Computed values

anatase TiO2 (I4_1/amd, tetragonal), at 1.5 GPa
functional: PBEsol
theoretical band gap E_g: 2.1 eV
measured: TiO2 (I41/amd) at ambient pressure: optical gap 3.2 eV (the edge, not the first allowed direct transition, at room temperature, by optical absorption)

HgBr2 (Cmc21)
functional: HSE06
theoretical band gap E_g: 3.5 eV
measured: band gap 3.3 eV

gamma-In2S3 (P-3m1, trigonal)
functional: HSE06
theoretical band gap E_g: 1.3 eV
measured: In2S3 (γ, P-3m1): optical gap 1.44 eV (300 K, Sb-doped, absorption)

hexagonal diamond Si, at 2 GPa
functional: GW (G₀W₀@PBE)
theoretical band gap E_g: 0.9 eV
measured: Si (4-layer polytype, P63/mmc) at ambient pressure: band gap 1.2 eV (optical transmission)

KBeCl3 (R32, rhombohedral)
functional: HSE06
theoretical band gap E_g: 6.7 eV

Th3O4S2 (I4/mmm, tetragonal)
functional: HSE06
theoretical band gap E_g: 2.5 eV

rock salt BaS (Fm-3m, cubic)
functional: HSE06
theoretical band gap E_g: 3.1 eV
measured: band gap 4.0 eV

Zn4SiTe6 (P2_1, monoclinic)
functional: HSE06
theoretical band gap E_g: 1.8 eV